Calculated properties

Formula & Space group & System & experimental value & Method & Remark & Result \\
\hline
Cl6 Cu2 In1 K1 & R$\bar{3}$, rhombohedral & - & - & DFT-HSE06 & - & calculated direct gap E$_{g}$^dir 2.95 eV; calculated electronic band gap E$_{g}$ with SOC included 2.85 eV \\
Bi2 O5 Rb4 & Cm, monoclinic & - & - & DFT-HSE06 & - & calculated direct gap E$_{g}$^dir 4.11 eV; calculated electronic band gap E$_{g}$ with SOC included 3.89 eV; calculated minimum direct band gap with spin-orbit coupling 4.03 eV \\
lanthanum copper oxytelluride & P4/nmm, tetragonal & structure from r2SCAN relaxation & band gap = 2.31 eV (293 K, optical absorption edge) & DFT-HSE06 & - & calculated direct gap E$_{g}$^dir 2.21 eV \\
Li3Sc2US6 & C2/m & - & - & DFT-HSE06 & - & calculated direct gap E$_{g}$^dir 0.62 eV \\
mercury titanate & R$\bar{3}$, rhombohedral & - & - & r²SCANh & - & calculated direct gap E$_{g}$^dir 2.85 eV; calculated electronic band gap E$_{g}$ with SOC included 2.77 eV; ρ$_{calc}$ 8.04 g cm⁻³; energy relative to competing phases 52 meV/atom \\
PbMg3Br8 & R-3m & - & - & DFT-HSE06 & - & calculated direct gap E$_{g}$^dir 4.64 eV; calculated electronic band gap E$_{g}$ with SOC included 3.63 eV; calculated minimum direct band gap with spin-orbit coupling 4.10 eV \\
Na2Gd2Sb2Se9 & C2/m & - & - & DFT-HSE06 & - & calculated direct gap E$_{g}$^dir 1.22 eV \\
O3 Pd1 Sr1 & P6$_{3}$cm, hexagonal & - & - & DFT-HSE06 & - & calculated direct gap E$_{g}$^dir 3.49 eV \\
C28H36S2 & P-1 & - & - & DFT-HSE06 & - & calculated direct gap E$_{g}$^dir 3.39 eV; calculated electronic band gap E$_{g}$ with SOC included 3.37 eV \\
C30H8F10N4 & P-1 & - & - & DFT-HSE06 & - & calculated direct gap E$_{g}$^dir 1.81 eV; calculated electronic band gap E$_{g}$ with SOC included 1.80 eV \\
Ba1 O6 Pt1 Se1 & P312, trigonal & - & - & DFT-r2SCAN & - & calculated direct gap E$_{g}$^dir 2.56 eV; calculated electronic band gap E$_{g}$ with SOC included 2.33 eV \\
Cs2HgMoCl6 & R-3m & - & - & r²SCAN+U+rVV10 & - & calculated direct gap E$_{g}$^dir 0.11 eV; calculated electronic band gap E$_{g}$ with SOC included 0.11 eV \\
C$_{38}$H$_{18}$O$_{12}$S$_{2}$ & P$\bar{1}$, triclinic & - & - & DFT-HSE06 & - & calculated direct gap E$_{g}$^dir 2.47 eV; calculated electronic band gap E$_{g}$ with SOC included 2.41 eV \\
Be1 Cl6 Sb1 Tl1 & P3, trigonal & - & - & DFT-HSE06 & - & calculated direct gap E$_{g}$^dir 4.78 eV; calculated electronic band gap E$_{g}$ with SOC included 4.55 eV; calculated minimum direct band gap with spin-orbit coupling 4.61 eV \\
Se4 U1 Zr1 & C2/m, monoclinic & - & - & DFT-HSE06 & - & calculated direct gap E$_{g}$^dir 1.45 eV \\
Pm(CN2)Cl & P21/m & - & - & DFT-HSE06 & 4f levels left out & calculated direct gap E$_{g}$^dir 4.91 eV \\